DFT results

Q: What does r²SCAN+rVV10 with HSE06 band edges give for tetragonal Zr2Si(001)/tetragonal MgF2(100) (remark: this method failed a lab check: a barrier's change between two metals on one substrate)?
A: The n-type SBH is 2.12 eV and the p-type SBH is 7.51 eV.

Q: What does DFT-r2SCAN give for fct iron platinum?
A: The total magnetic moment per atom is 1.78 μ_B/atom.
Experiment gives FePt (P4/mmm) a net moment of 1.7 μB/atom.

Task: estimate the DFT-r2SCAN result for AuBaGaZn2 (I4mm, #107).
Answer: modulus of the zinc nuclear quadrupole coupling e²Qq/h 8.03 MHz, highest zero-field quadrupole resonance frequency of the Zn nuclei 2.25 MHz, principal EFG component Vzz at the Ga site 3.50 ×10²¹ V/m², EFG asymmetry (Ga) 0.00, modulus of the gallium nuclear quadrupole coupling e²Qq/h 14.5 MHz and highest zero-field quadrupole resonance frequency of the Ga nuclei 7.23 MHz

Task: estimate the DFT-r2SCAN result for C3CrSc2 (Pbam, #55).
Answer: imaginary dielectric function ε2 (interband only) at 0.5 eV 47, imaginary dielectric function ε2 (interband only) at 0.75 eV 33, imaginary dielectric function ε2 (interband only) at 1 eV 26, imaginary dielectric function ε2 (interband only) at 1.25 eV 21, imaginary dielectric function ε2 (interband only) at 1.5 eV 16 and imaginary dielectric function ε2 (interband only) at 2 eV 12